Simulation summary

Compound	Space group	Case	observed	Functional	Result
tetragonal CuZn2O3	I4/mmm	-	-	SevenNet-l3i5 (machine-learned potential)	C44 69.14 GPa; VRH Poisson's ratio 0.370; polycrystalline P-wave velocity 5.977 km s⁻¹; shear sound speed (polycrystalline) 2.717 km s⁻¹; Debye temperature from elastic wave velocities 424.8 K
tetragonal HfTi2N3	I4/mmm	-	-	PET-OMAD-S (machine-learned potential)	C44 113.4 GPa; VRH Poisson's ratio 0.244; polycrystalline P-wave velocity 7.242 km s⁻¹; shear sound speed (polycrystalline) 4.216 km s⁻¹; Debye temperature from elastic wave velocities 643.8 K
tetragonal GaAl2AsSb2	I-4m2	-	-	PET-OMAD-S+D3(BJ) (machine-learned potential)	C44 40.14 GPa; VRH Poisson's ratio 0.283; empirical Vickers hardness estimate 4.556 GPa; polycrystalline P-wave velocity 4.594 km s⁻¹; shear sound speed (polycrystalline) 2.526 km s⁻¹; Debye temperature from elastic wave velocities 283.4 K
trigonal ZnCdHg4S2Te4	P3m1	1 + 1 superlattice	-	Stillinger-Weber (force field)	C44 17.12 GPa
rhombohedral GaAlAsSb	R3m	-	-	SevenNet-l3i5 (machine-learned potential)	C44 20.83 GPa; VRH Poisson's ratio 0.311; empirical Vickers hardness estimate 3.334 GPa; polycrystalline P-wave velocity 4.239 km s⁻¹; shear sound speed (polycrystalline) 2.219 km s⁻¹; Debye temperature from elastic wave velocities 245.8 K
hexagonal WNbAlC	P-6m2	-	-	SevenNet-l3i5 (machine-learned potential)	C44 71.21 GPa; VRH Poisson's ratio 0.326; polycrystalline P-wave velocity 5.316 km s⁻¹; shear sound speed (polycrystalline) 2.700 km s⁻¹; Debye temperature from elastic wave velocities 372.0 K
tetragonal Ti2Mo2CN	I-4m2	-	-	MACE-MPA-0 (machine-learned potential)	C44 88.29 GPa; VRH Poisson's ratio 0.278; polycrystalline P-wave velocity 6.430 km s⁻¹; shear sound speed (polycrystalline) 3.564 km s⁻¹; Debye temperature from elastic wave velocities 501.9 K
defect chalcopyrite HgAl2Se4	-	-	-	PET-MAD-S 1.6 (machine-learned potential)	C44 31.70 GPa; VRH Poisson's ratio 0.259; polycrystalline P-wave velocity 3.585 km s⁻¹; shear sound speed (polycrystalline) 2.046 km s⁻¹; Debye temperature from elastic wave velocities 228.1 K
L10 TiGa	P4/mmm	-	-	PET-OMAD-S (machine-learned potential)	C44 99.82 GPa; VRH Poisson's ratio 0.272; polycrystalline P-wave velocity 5.505 km s⁻¹; shear sound speed (polycrystalline) 3.080 km s⁻¹; Debye temperature from elastic wave velocities 412.9 K
Mg3Sb2	P-3m1	-	longitudinal speed of sound = 3.794 km/s (polycrystal, resonant ultrasound spectroscopy), transverse speed of sound = 1.98 km/s, Debye temperature = 241 K (single crystal, calorimetric, T^3 term of low-temperature heat capacity)	PET-OMAD-S (machine-learned potential)	C44 18.03 GPa; VRH Poisson's ratio 0.313; polycrystalline P-wave velocity 4.171 km s⁻¹; shear sound speed (polycrystalline) 2.176 km s⁻¹; Debye temperature from elastic wave velocities 245.6 K
tetragonal ordered Ge0.25Si0.75	P-4m2	-	-	PET-OMAD-S (machine-learned potential)	C44 59.45 GPa; VRH Poisson's ratio 0.256; empirical Vickers hardness estimate 7.245 GPa; polycrystalline P-wave velocity 6.803 km s⁻¹; shear sound speed (polycrystalline) 3.895 km s⁻¹; Debye temperature from elastic wave velocities 470.0 K
B2 MgAu	Pm-3m	-	-	DFT-LDA	C44 73.59 GPa; Drude ħω_p (rms average over x, y and z) 9.047 eV; orientation-averaged ρλ product 8.635 10⁻¹⁶ Ω m²; VRH Poisson's ratio 0.331; polycrystalline P-wave velocity 3.893 km s⁻¹; shear sound speed (polycrystalline) 1.956 km s⁻¹